Researchers measured HoFeC2 (Amm2, Z = 2, polycrystal, powder diffraction) and found that its volume of the unit cell is 97 Å³.
When Hf (hcp, P63/mmc, 2 atoms per cell) is measured, the volume of the unit cell is 44 Å³.